Crystal	Space group	System	Method	Remark	Result	experiment
rhombohedral Ag4Mg3	R-3, no. 148	-	r²SCAN	-	reflectance (450 nm) 78 %; reflectance (550 nm) 62 %; reflectance (633 nm) 75 %; reflectance (650 nm) 78 %	-
MgFeMo2O8	P2	double counting: following, bands: pbesol, kelvin: 600	PBEsol+DMFT at 600 K	-	magnetic ions' share of the states at the poorer edge of the gap by DMFT, taken as 0 if there is no gap or a wide band sets it 3 %	-
quadruple perovskite Mn7BiO12	C2/m, no. 12	-	r²SCAN+U	-	magnetisation 1.56 T; spin polarisation at Fermi level 100 %	-
hexagonal AlPt2Ca	P63/mmc, no. 194	-	r²SCAN	-	interband ε2 (0.5 eV) 77; interband ε2 (0.75 eV) 51; interband ε2 (1 eV) 29; interband ε2 (1.25 eV) 17; interband ε2 (1.5 eV) 9.6; interband ε2 (2 eV) 7.6	-
trigonal Te	P3121, no. 152	+2.4% uniaxial strain along [0001], other dimensions held	BLYP	-	energy relative to the unstrained cell 3.313 meV/atom; uniaxial stress, positive in tension 0.965 GPa	-
orthorhombic InCa2Ge	Amm2, no. 38	-	r²SCAN	-	width of hyperbolic range 0.55 eV; mean interband ε2 from 800 to 2500 nm 7.5	-
Na2SrLaF8	I-4m2	-	r²SCAN	-	site moments (F) 0.13 μB	-
Mo	Im-3m	-	OFR2	-	volume 15.4 Å³ per atom	volume = 15.58 Å³/atom (diffraction)
tetragonal Cu3PdSr2Sb4	P-4m2, no. 115	-	r²SCAN	-	permittivity at 633 nm (ε1) 1.0; permittivity at 633 nm (ε2) 5.6	-
monoclinic NpPb2Rb3Se6	C2/m, no. 12	-	r²SCAN+rVV10	-	magnetisation 0.066 T; spin polarisation at Fermi level -19 %	-
orthorhombic AgK2SbS4	Pnn2, no. 34	potassium-site barium, site 2a at 0 0 0, in the growth that favours it most	r²SCAN+rVV10 with HSE06 band edges	-	formation energy with Fermi level in mid gap 0.80 eV	-
La4FeCuCo2Ge8	Cm	-4.5% biaxial strain in the (001) plane	HSE	-	density of states within about 0.4 eV of the Fermi level 0.296 states/eV per atom; energy relative to the unstrained cell 46.01 meV/atom; mean in-plane stress, positive in tension -9.008 GPa	-
orthorhombic PbIn6Ni10Ge10	Amm2, no. 38	-	GGA-PBEsol	-	density 8.01 g/cm³; states at Fermi level 0.34 per eV per atom	-
orthorhombic MoP2	Cmc21, no. 36	-1% uniaxial strain along [100]	LAK	-	density of states within about 0.2 eV of the Fermi level 0.148 states/eV per atom	-
wurtzite InSb	P63mc, no. 186	-	r²SCAN	-	lowest optical phonon at the zone centre (negative if imaginary) 31.52 cm⁻¹; mean lattice thermal conductivity at 300 K 13.06 W/(m K); lattice thermal conductivity across the c axis at 300 K 12.87 W/(m K); lattice thermal conductivity along the c axis at 300 K 13.44 W/(m K); mean lattice thermal conductivity at 300 K with a single isotope of each element 13.12 W/(m K)	InSb (F-43m): thermal conductivity = 20 W/(m K) (300 K), thermal conductivity = 0.16 W/(cm K) (300 K, lattice part, n-type), thermal conductivity = 16 W/(m K) (300 K, lattice part)
P-AlTi3C	-	-	GGA-PBEsol	-	bulk modulus 164 GPa	bulk modulus = 140.4 GPa (powder)
trigonal HfSc2Ag2S6	P-31m, no. 162	-	HSE06 + spin-orbit coupling	-	undoped conductivity over relaxation time (900 K) 0.00017 ×10¹⁸ per Ω m s	-
trigonal VCdNaCl6	P-31c, no. 163	-	r²SCAN+U+rVV10	-	energy above hull 7 meV/atom; density 3.11 g/cm³	-
Hf2ZrGa3	Cmmm	+1.5% biaxial strain in the (001) plane	MACE-MPA-0 (machine-learned potential)	without LO-TO splitting	highest zone-center phonon 176 cm⁻¹	-
cubic MoTl2KF6	Fm-3m, no. 225	-	r²SCAN+U	-	mean Bader basin volume (K) 16.8 Å³; mean Bader basin volume (Tl) 31.4 Å³; mean Bader basin volume (Mo) 12.2 Å³; mean Bader basin volume (F) 15.6 Å³	-
NaNiPu2S4	Cmcm	-	r²SCAN	-	volume 22.4 Å³ per atom	-
rhombohedral Co2La5B6	R-3m, no. 166	-	r²SCAN	-	electrons per atom (filled shells, La 5d) 2.3; band centre from the Fermi level (filled shells, La 5d) -1.86 eV; electrons per atom (filled shells, La 4f) 0.2; band centre from the Fermi level (filled shells, La 4f) -1.55 eV; electrons per atom (filled shells, Co 3d) 7.8; band centre from the Fermi level (filled shells, Co 3d) -1.99 eV	-
orthorhombic CuYS2	Pnma, no. 62	sulfur monovacancy, site 4c at 0.3 0.25 0.26, in the growth that favours it most	r²SCAN with HSE06 band edges	further charges may be stable	formation energy with Fermi level in mid gap 3.27 eV	-
orthorhombic Zn2BaSi2O7	Cmcm, no. 63	oxygen-site fluorine, site 16h at 0.13 0.31 0.54, in the growth that favours it most	r²SCAN with HSE06 band edges	-	formation energy with Fermi level in mid gap 0.32 eV	-